| formula | symmetry | system | method | result | lab value |
|---|---|---|---|---|---|
| MoAl2 | P6/mmm | - | PBEsol | minimum optical phonon frequency ω_min at the Γ point (imaginary modes negative) -56.90 cm^-1 | - |
| LaCoRh2Si2 | Cmmm | - | a learned potential, harmonic, on a structure that the potential relaxed and DFT didn't | MLIP-predicted lowest ω_opt(Γ) (< 0 if imaginary) 73 cm^-1; highest Γ-point phonon frequency without LO-TO splitting (machine-learning potential) 401 cm^-1; lowest phonon frequency at cell-doubling wavevectors from a machine-learning potential (negative if imaginary) -114 cm^-1; wavenumber of the largest imaginary mode from a machine-learned force field (written as negative, 0 if absent) -114 cm^-1; MLIP maximum phonon frequency 431 cm^-1 | - |
| CaSi | Fm-3m | - | revPBE | DOS within ~0.2 eV of EF 1.964 states/eV per atom; ⟨vF⟩ 2.987 10⁵ m/s | - |
| Ni5Ge3 | C2/c | - | r2SCAN | magnetization M 0.00 μ_B/atom | - |
| VCrPt2 | P4/mmm | double counting: fixed, kelvin: 600 | PBEsol+DMFT at 600 K with a fixed double counting | percentage of magnetic-ion-derived states at the poorer edge of the DMFT gap Eg, reported as 0 if Eg is zero or set by a wide band 0.0 % | - |
| MnCrO4 | Cmcm | - | r2SCAN+U | atomic volume 12.7 Å³/atom | volume = 12.84 Å³/atom (298 K, diffraction) |
| B11 ZrAg | P4/nmm | - | PBEsol | DOS within ~0.2 eV of EF 0.560 states/eV per atom; ⟨vF⟩ 4.955 10⁵ m/s; direction-averaged ωp 4.585 eV; bare in-plane plasma frequency ωp,ab 4.691 eV; c-axis Drude plasma frequency 4.368 eV; direction-averaged ρλ 12.77 10⁻¹⁶ Ω m² | - |
| Sr2MgH6 | P-3m1 | - | r2SCAN | magnetization M 0.00 μ_B/atom | - |
| RhSi | Pm-3m | - | r2SCAN | hyperbolic bandwidth 0.00 eV; chroma C* 8; L* 72; a* value 7; CIELAB b* 5; lowest plasma energy ħω_p over all polarisations 7.01 eV | - |
| KNiC2 | P4/mmm | - | r2SCAN+rVV10 | theoretical density 2.32 g/cm^3; energy relative to competing phases 490 meV per atom; cohesive energy (E_coh) 4.85 eV/atom | - |
| ordered Zr0.5Ti0.5Fe2 | P-3m1 | - | r2SCAN | atomic volume 14.2 Å³/atom | - |
| zinc-blende CoO | - | - | r2SCAN+U | theoretical density 5.25 g/cm^3; energy relative to competing phases -69 meV per atom | CoO (phase not stated): density = 6.45 g/cm³ (cubic) |